* La5PTe5 in C2/m: r²SCAN+rVV10 interband ε2 (3 eV) 5.5, interband ε2 (5 eV) 8.2
* L1₁-ordered PtCu, pressurized to 3 GPa: TPSS volume 13.5 Å³/atom
* tetragonal Sc2Ni6C in P4/mmm, tetragonal: r2SCAN meta-GGA formation energy -0.32 eV/atom
* triclinic CuMnO3 in P-1, triclinic, T/K = 300: r²SCAN+U lattice thermal conductivity 15 W/(m K), isotopically pure lattice thermal conductivity 15 W/(m K), lattice thermal conductivity in 100 nm grains 8.4 W/(m K), lattice thermal diffusivity 4.6 mm²/s, isochoric heat capacity 3.16 MJ/(m³ K), heat capacity weighted anharmonic linewidth percent of frequency 1.1
* m-ZrO2, magnesium-on-zirconium substitution complexed with a magnesium-on-zirconium substitution (Mg_Zr–Mg_Zr): HSE06 hybrid DFT (remark: the host may rearrange around Mg_Zr–Mg_Zr(-1)) binding energy (positive if they attract) (Mg_Zr(-1) + Mg_Zr(0) → Mg_Zr–Mg_Zr(-1)) 1.23 eV
* Tl(0001) on TaN-ended Ta2N(−12−11) (ε-Fe2N structure): r²SCAN+rVV10 work of separation 1.72 J/m², work of adhesion (at most twice the metal's surface energy) 0.94 J/m², contact angle 0 degrees, spacing 2.46 Å
* indium deposited on zinc oxide (0001): r2SCAN meta-GGA interface energy 0.36 J/m²
* CdAs2 in I4122, at 300 K: r²SCAN+rVV10 lattice thermal conductivity (a) 2.7 W/(m K), lattice thermal conductivity (b) 2.7 W/(m K), lattice thermal conductivity (c) 5.5 W/(m K)
* Y2ZnPtO6 in P21/c: r2SCAN meta-GGA electrons per atom (filled shells, O 2p) 5.0, band centre from the valence band top (filled shells, O 2p) -3.25 eV
* tetragonal SrRuAgP in P4/nmm, tetragonal: r2SCAN meta-GGA unscreened plasma energy of free electrons 3.77 eV, least unscreened plasma energy over polarisations 2.34 eV, lowest plasmon 12.82 eV, plasmonic quality −ε1/ε2 at 633 nm 0.21, sunlight absorbed by an opaque piece 50 %, daylight through a 10 nm film 41 %
* orthorhombic GeS in Imma, orthorhombic: r²SCAN+D3(BJ) volume 26.0 Å³/atom; vs observed: GeS (Pnma): volume 20.48 Å³/atom (diffraction)
* hexagonal Ba2NiSeO6 in P63mc, hexagonal: r²SCAN+U largest atomic moment 1.66 μB, magnetisation 0.00 T, lead of parallel spins over the best other order -8 meV per magnetic atom